UAu2 (P6/mmm, Z = 1, diffraction) by measurement -> unit cell volume 60.92 Å³, or 20.31 Å³ per atom
Co2P2H4CO7 (C2/c, 128 atoms per cell, 293 K, diffraction) by measurement -> unit cell volume 1325 Å³, or 10.36 Å³ per atom
NiS (millerite, R3m, hexagonal axes, 18 atoms per cell, 298 K, X-ray powder diffraction) by measurement -> unit cell volume 252.4 Å³, or 14.02 Å³ per atom
KVCu2Se4 (Ama2, 32 atoms per cell, 293 K, diffraction) by measurement -> unit cell volume 779.8 Å³, or 24.37 Å³ per atom
RbGaH2 (Pnma, 16 atoms per cell, 298 K, diffraction) by measurement -> unit cell volume 319.1 Å³, or 19.94 Å³ per atom
CoCu2SnS4 (I-42m, Z = 2, diffraction) by measurement -> unit cell volume 314.1 Å³, or 19.63 Å³ per atom
AlAs (zincblende, F-43m, Z = 4, 300 K) by measurement -> unit cell volume 181.8 Å³, or 22.73 Å³ per atom
BaIrF6 (R-3, hexagonal axes, 24 atoms per cell) by measurement -> unit cell volume 345 Å³, or 14.38 Å³ per atom
Sr8Fe3N8 (C2/m, Z = 2, 295 K, diffraction) by measurement -> unit cell volume 720.6 Å³, or 18.96 Å³ per atom
Ba5Ru2Cl2O9 (P63/mmc, 36 atoms per cell, diffraction) by measurement -> unit cell volume 741.5 Å³, or 20.60 Å³ per atom
USb (NaCl structure, Fm-3m, Z = 4) by measurement -> unit cell volume 238 Å³, or 29.75 Å³ per atom
W2C (Cd(OH)2 type, P-3m1, 3 atoms per cell, electron diffraction) by measurement -> unit cell volume 36.22 Å³, or 12.07 Å³ per atom
H8C3N2O (Fdd2, 112 atoms per cell, 180 K, diffraction) by measurement -> unit cell volume 1019 Å³, or 9.10 Å³ per atom
CaFe4Sb12 (skutterudite, Im-3, 34 atoms per cell) by measurement -> unit cell volume 771.3 Å³, or 22.69 Å³ per atom
Ca4Al6O12(SO4) (yeelimite, cubic, I-43m, 54 atoms per cell, cubic subcell; superstructures reported) by measurement -> unit cell volume 770.3 Å³, or 14.27 Å³ per atom
Ta (bcc, Im-3m, 2 atoms per cell) by measurement -> unit cell volume 36 Å³, or 18.00 Å³ per atom
BaSi2O5 (Pnma, Z = 4, diffraction) by measurement -> unit cell volume 481.7 Å³, or 15.05 Å³ per atom
ReSi2 (C11b, I4/mmm, 6 atoms per cell) by measurement -> unit cell volume 75.49 Å³, or 12.58 Å³ per atom
PrFeSb3 (Pbcm, 40 atoms per cell, 298 K, diffraction) by measurement -> unit cell volume 956.9 Å³, or 23.92 Å³ per atom
LaFeAsO (tetragonal, P4/nmm, 8 atoms per cell, 300 K) by measurement -> unit cell volume 142.3 Å³, or 17.79 Å³ per atom
Li2BNH6 (rhombohedral, hexagonal axes, R-3, hexagonal axes, 180 atoms per cell, 298 K) by measurement -> unit cell volume 1679 Å³, or 9.33 Å³ per atom
Tl2Mo6Te6 (Tl2Mo6Se6 type, P63/m, 14 atoms per cell, single crystal, X-ray diffraction) by measurement -> unit cell volume 352.8 Å³, or 25.20 Å³ per atom
TlCrO3 (Pnma, Z = 4, 1.5 K, neutron powder diffraction) by measurement -> unit cell volume 218.1 Å³, or 10.91 Å³ per atom
K7SrY2B15O30 (R32, hexagonal axes, 165 atoms per cell, 296 K, diffraction) by measurement -> unit cell volume 2282 Å³, or 13.83 Å³ per atom
ZrRuP (Fe2P type, P-62m, Z = 3, 298 K) by measurement -> unit cell volume 136.5 Å³, or 15.17 Å³ per atom
C14H8CuN6O2 (P-1, 31 atoms per cell, 100 K, diffraction) by measurement -> unit cell volume 324.1 Å³, or 10.46 Å³ per atom
Ti6Sn5 (P63/mmc, 22 atoms per cell, diffraction) by measurement -> unit cell volume 421.4 Å³, or 19.16 Å³ per atom
K2ZnP2O7 (P42/mnm, Z = 4, diffraction) by measurement -> unit cell volume 699.1 Å³, or 14.56 Å³ per atom
Ba2ErSbO6 (Fm-3m, Z = 4, diffraction) by measurement -> unit cell volume 592.1 Å³, or 14.80 Å³ per atom
Na2Au (tetragonal CuAl2-type, I4/mcm, Z = 4, diffraction) by measurement -> unit cell volume 303.6 Å³, or 25.30 Å³ per atom
K3DyV2O8 (P-3m1, Z = 1, 293 K, diffraction) by measurement -> unit cell volume 229.4 Å³, or 16.38 Å³ per atom
YbFe2 (MgCu2 type (C15), Fd-3m, Z = 8) by measurement -> unit cell volume 379.3 Å³, or 15.81 Å³ per atom